r2SCAN+rVV10 predicts that CoO(OH) (P63mc) has a calculated density of 5.02 g/cm3 and an energy of cohesion of 4.54 eV per atom. Experimentally, CoO(OH) (R-3m) has a density of 4.72 g/cm³.
GGA-PBEsol gives Al3PAs2 (P3m1, no. 156) ((10-10) plane strained biaxially by -1%) a cell volume per atom of 21.8 Å³ per atom.
rVV10 gives gamma-CuTi-type ZrAg a density of states N(E) averaged over approximately EF ± 0.2 eV of 0.585 states/eV per atom and a mean Fermi speed of 4.796 10⁵ m/s.
optB88-vdW predicts that NiAs-type ScTe (P63/mmc) has a cell volume per atom of 26.0 Å³ per atom.
r²SCAN predicts that AgCrSe2 (P63mc) has a calculated density of 6.23 g/cm3, a formation energy with respect to competing phases of -9 meV/atom and an energy of cohesion of 3.43 eV per atom.
GGA-PBE gives RbSnIO6 (P312, no. 149) a cell volume per atom of 17.9 Å³ per atom.
DD-r2SCANH with spin-orbit coupling gives Pb2MgTeO6 (R3, no. 146) a lowest direct band-to-band transition energy minus band gap in DD-r2SCANH of 0.00 eV.
golden-rule ionisation rates on PBE orbitals with energies matched to HSE06 gives AlGaAs2 (1.55 µm, 1e15 cm⁻³ doping) an electron impact ionization threshold of 3.28 eV.
r²SCAN predicts that ScNi4Al8 (I4/mmm, no. 139) has a calculated density of 4.60 g/cm3, a formation energy with respect to competing phases of 8 meV/atom, an energy of cohesion of 4.56 eV per atom and an electronic density of states at the Fermi level N(EF) of 0.34 per eV per atom.
r²SCAN gives Li2ThMn4Ge4 (I4/mmm, no. 139) a formation energy of -0.40 eV per atom.
r²SCAN predicts that BeSnF4 (C2) has a computed Eg of 4.77 eV.
r²SCAN gives Na3Mn2NiP3 (P4/nmm, no. 129) a net magnetic moment μ of 0.00 μB/atom.
GGA-PBEsol gives Rb2PtGe2 (P-3m1) a wavenumber of the lowest-lying optical phonon at the Brillouin zone centre (negative if imaginary) of 18.58 cm^-1.
GGA-PBE gives Gd3GaS6 (Pnnm) a calculated density of 5.62 g/cm3, a formation energy with respect to competing phases of 108 meV/atom and an energy of cohesion of 4.86 eV per atom.
r²SCAN gives Cd3Co2O6 (C2/m, no. 12) a net magnetic moment μ of 0.00 μB/atom.
r2SCAN+rVV10 predicts that MnNiGaSb (P3m1, no. 156) has a largest site-resolved magnetic moment of 3.70 Bohr magnetons, a volume magnetization μ0M of 0.00 T, an absolute value of the spin polarization at EF of 0.0 % and a magnetic energy difference ΔE = E_other − EFM (lowest-energy other order) of -82.9 meV per magnetic atom.
GGA-PBEsol predicts that TiNb (Pm-3m, no. 221) has a calculated density of 6.973 g/cm3, a mean nearest-neighbour distance of 2.792 Å, a lattice parameter a of 3.224 Å and a mean distance between the niobium site and the 8 closest atoms of 2.792 Å.
r2SCAN+rVV10 gives BaMgSn (P4/nmm, no. 129) a −ε1/ε2 at 633 nm of 0.00, an optical reflectivity at a wavelength of 633 nm of 52 %, a daylight transmittance at a film thickness of 10 nm of 21 % and a polarization-dependent reflectance difference (633 nm) of 1 points.
r2SCAN+rVV10 predicts that MgS (P-6m2, no. 187) has a calculated density of 2.65 g/cm3, a formation energy with respect to competing phases of 59 meV/atom and an energy of cohesion of 4.09 eV per atom. Experimentally, MgS (Fm-3m) has a cohesive energy of 185 kcal/mol (six-coordinate structure). Experimentally, MgS (cubic, Fm-3m) has a density of 2.68 g/cm³ (298 K).
GGA-PBE gives CsSnCl3 (R-3c) a formation energy of -1.48 eV per atom.
Stillinger-Weber (force field) gives cubic CdSe (F-43m, no. 216) (at a pressure of 1.5 GPa) a cell volume per atom of 26.9 Å³ per atom. In the lab, CdSe (P63mc) at ambient pressure shows a volume of 28.05 Å³/atom (diffraction).
r2SCAN+U predicts that NaLiMnO3 (C2/m, no. 12) has a formation energy of -2.07 eV per atom.
PBEsol with the coupling to phonons gives La2N (I41/amd, no. 141) a linear specific heat coefficient of 10.37 mJ/(mol K²).
PET-OMAD-S (machine-learned potential) gives HfNbC2 (P-6m2) a GH of 68.20 GPa, a modulus of elasticity (Hill average) of 186.4 GPa, a second-order elastic constant C11 of 407.0 GPa, a second-order elastic constant C12 of 121.6 GPa, a second-order elastic constant C13 of 118.3 GPa and a second-order elastic constant C33 of 594.3 GPa.
r²SCAN gives HfW2TiO8 (Pmmm, no. 47) ((010) plane strained biaxially by -0.8%) a maximum distance from O to its first-shell neighbors of 2.041 Å and an out-of-plane strain normal to (010) of 0.340 %.
r²SCAN gives Ce2EuO4 (Fd-3m, no. 227) a calculated density of 6.34 g/cm3, a formation energy with respect to competing phases of 57 meV/atom and an energy of cohesion of 6.49 eV per atom.
r²SCAN gives LiGa2Al2 (I4/mmm) a phonon-limited resistivity at 300 K along the most conductive direction (r2SCAN) of 8.47 μΩ-cm, a resistivity anisotropy ρ_max/ρ_min (r2SCAN) of 3.67, a ρph(77 K) from Ziman's formula with r2SCAN of 1.69 μΩ-cm, a temperature coefficient of the phonon-limited resistivity at 300 K in r2SCAN of 0.37 % per K, a Drude relaxation time at 300 K (r2SCAN) of 14.8 fs and a r2SCAN plasma frequency of 5.44 eV.
HSE06@PBE gives perovskite KMgF3 (Pm-3m, no. 221) (at a pressure of 3 GPa) a computed min. direct gap of 10.14 eV.
GGA-PBEsol gives rock-salt LiBr a GH of 19.13 GPa, a modulus of elasticity (Hill average) of 47.04 GPa, a second-order elastic constant C11 of 52.97 GPa, a second-order elastic constant C12 of 17.00 GPa, a second-order elastic constant C44 of 19.94 GPa and a maximum zone-centre phonon frequency ω_max of the modelled cell of 205.9 cm^-1. In the lab, it shows a shear modulus of 15.02 GPa (NaCl structure, polycrystal, 298 K, Voigt-Reuss-Hill average of single-crystal constants, from single-crystal elastic constants), a Young's modulus of 37.67 GPa (NaCl structure, polycrystal, 298 K, Voigt-Reuss-Hill average of single-crystal constants, from single-crystal elastic constants), a C11 of 39.4 GPa (rocksalt), a C12 of 18.9 GPa (300 K) and a C44 of 19.1 GPa (single crystal, 298 K).
GGA-PBE gives zinc-blende SiGe ((001) plane strained biaxially by -2.4%) a cell volume per atom of 21.4 Å³ per atom.
HSE gives AgPtO3 (Cmmm, no. 65) a calculated density of 9.80 g/cm3 and a formation energy with respect to competing phases of 71 meV/atom.
r²SCAN predicts that Zn(OH)F (Cc, no. 9) has an electronic contribution to the dielectric constant of 2.23, a wavenumber of the lowest optical phonon at the Γ point of 69 cm^-1 and an ω_max(Γ) with LO–TO splitting of 3707 cm^-1.